VMoO<sub>2</sub> (space group Pc)
functional: r²SCAN+U
energy above hull (E<sub>hull</sub>): 243 meV atom⁻¹
D<sub>calc</sub>: 5.89 g/cm3

minrecordite (CaZn(CO<sub>3</sub>)<sub>2</sub>), calcium vacancy (V<sub>Ca</sub>)
functional: r²SCAN with HSE06 band edges
zero-phonon line for electron capture in charge state -1: 4.14 eV
d<sub>FC</sub> (electron capture, initial charge state -1): 1.42 eV
mean phonon energy ħω for electron capture at q = -1: 94 meV
lower limit of the Huang-Rhys parameter for electron capture at q = -1: 15.2
classical barrier height E<sub>b</sub> for radiationless electron capture at defect charge -1: 1.30 eV
luminescence peak if a centre of charge -1 captures an electron radiatively: 2.72 eV

Zr2Pd2InP (space group I-42d), +2.25% biaxial strain in the (100) plane
functional: WC
calculated energy gap: 0.3 eV

ScPdAg (space group Cmcm)
functional: r2SCAN meta-GGA
volume: 17 A^3/atom

SrSc<sub>2</sub>Te<sub>4</sub> (space group Pnma), gap: own, wavelength: 589, thickness: 500
functional: r²SCAN with independent particles and r²SCANh's gap, at long wavelengths
index of refraction n(λ → ∞) at the independent-particle level: 2.97
Δn(ω→0) in the IPA: 0.098

Ag<sub>2</sub>Al<sub>2</sub>Se<sub>3</sub>S (space group C2), p-type transport
functional: r²SCAN with spin–orbit coupling
peak relaxation-time-normalized power factor at 300 K: 22 ×10¹⁰ W/(m K² s)
peak relaxation-time-normalized power factor at 600 K: 34 ×10¹⁰ W/(m K² s)
peak relaxation-time-normalized power factor at 900 K: 37 ×10¹⁰ W/(m K² s)

Sc<sub>2</sub>InIrO<sub>8</sub> (space group Cmmm), at 300 kelvin
functional: r2SCAN meta-GGA
κ<sub>L</sub>: 10 W/m·K
lattice thermal conductivity κ<sub>l</sub> in the absence of isotopic disorder: 10 W/m·K
phonon thermal conductivity for a grain size of 100 nm: 6.2 W/m·K
lattice contribution to the thermal diffusivity: 3.8 mm²/s
C<sub>V</sub>/V: 2.64 MJ/(m³ K)
heat-capacity-weighted anharmonic linewidth (% of frequency): 2.1

B33 HfPt (space group Cmcm)
functional: revPBE
volume: 19 A^3/atom
experiment: HfPt (Pm-3m): volume = 16.85 Å³/atom (diffraction)

Ba<sub>4</sub>H<sub>4</sub>At<sub>3</sub>I (space group I4mm)
functional: DD-r²SCANH
calculated minimum direct band gap: 4.383 eV

Nb<sub>14</sub>MoZn (space group P4/mmm)
functional: r2SCAN meta-GGA
density of states at the Fermi energy: 1.07 per eV per atom

trinickel aluminide (space group Pmmn)
functional: r2SCAN meta-GGA
maximum ρλ over the transport axes: 16.8 ×10⁻¹⁶ Ω m²

Zr<sub>3</sub>Bi<sub>2</sub>Sb (space group Cmcm)
functional: r²SCAN+SOC
remark: doubtful: it includes the strain energy of another functional's geometry
formation energy: -0.6 eV/atom

Hf<sub>2</sub>AlN<sub>3</sub> (space group Immm)
functional: DFT (PBEsol)
remark: without LO-TO splitting
maximum zone-center phonon frequency (no LO-TO splitting): 656 1/cm

K2IrCl2Br4 (space group C2/m), (001) surface, 11.7 Å film
functional: MGGAC
magnetic moment: 0.1 μB per atom

Li<sub>6</sub>YLuAs<sub>4</sub> (space group C2/m)
functional: Hartree-Fock
shear modulus (VRH average): 46.22 GPa
aggregate Young's modulus Y (VRH): 108.2 GPa
highest Γ-point phonon frequency of the simulation cell: 449.1 1/cm
enthalpy of mixing ΔH<sub>mix</sub> from the P-3m1 end members Li<sub>3</sub>YAs<sub>2</sub> and Li<sub>3</sub>LuAs<sub>2</sub>: 0.395 meV atom⁻¹
VRH Poisson's ratio: 0.170
longitudinal wave speed c<sub>L</sub> in a polycrystal: 5.103 km/s

cubic calcium metastannate
functional: r2SCAN meta-GGA
calculated minimum direct band gap: 3.617 eV

Ba<sub>8</sub>In<sub>2</sub>Sn (space group C2/m)
functional: r2SCAN meta-GGA
net spin magnetisation including spin-orbit coupling: 1.97 μB per formula unit

Ba<sub>2</sub>Bi<sub>2</sub>O<sub>5</sub> (space group P2<sub>1</sub>/c), Ba 3d5/2 core electrons
functional: HSE06 hybrid DFT
VBM-referenced binding energy (BE): 774.11 eV

Ba<sub>3</sub>Ag<sub>4</sub>Sn<sub>2</sub> (space group C2/m)
functional: r2SCAN meta-GGA
number of 5p electrons per barium atom in filled states: 6.0
centre of gravity of the occupied Ba 5p states with respect to the Fermi energy: -13.82 eV
number of 4d electrons per silver atom in filled states: 9.9
centre of gravity of the occupied Ag 4d states with respect to the Fermi energy: -4.68 eV
number of 5s electrons per tin atom in filled states: 1.7
centre of gravity of the occupied Sn 5s states with respect to the Fermi energy: -6.90 eV

C<sub>5</sub>H<sub>9</sub>N<sub>2</sub>NaO<sub>6</sub> (space group P-1)
functional: r²SCAN+rVV10
Na-site V<sub>zz</sub>: 0.92 ×10²¹ V/m²
EFG asymmetry (Na): 0.58
unsigned quadrupole coupling constant (QCC) of Na: 2.31 MHz
highest pure quadrupole resonance frequency of sodium: 1.22 MHz

ReTi/a-Al<sub>2</sub>O<sub>3</sub> stack
functional: r²SCAN with HSE06 band edges
remark: a learned potential made the glass; doubtful
φ<sub>Bp</sub>: 4.47 eV

Hf<sub>3</sub>Se (space group Cmcm)
functional: r²SCAN+rVV10
G: 53 GPa
Young's modulus E: 140 GPa

yttrium molybdate (space group P-42<sub>1</sub>m), hydrogen at an interstitial site (H<sub>i</sub>)
functional: HSE06 hybrid DFT
remark: further charges may be stable
(+/0) charge transition level above the VBM: 4.17 eV
(+/0) charge transition level below the CBM: 0.86 eV

BaAu<sub>2</sub>GeSeS<sub>3</sub> (space group P1), p-type transport
functional: HSE06 with spin–orbit coupling
peak relaxation-time-normalized power factor at 300 K: 3.4 ×10¹⁰ W/(m K² s)
peak relaxation-time-normalized power factor at 600 K: 9.0 ×10¹⁰ W/(m K² s)
peak relaxation-time-normalized power factor at 900 K: 15 ×10¹⁰ W/(m K² s)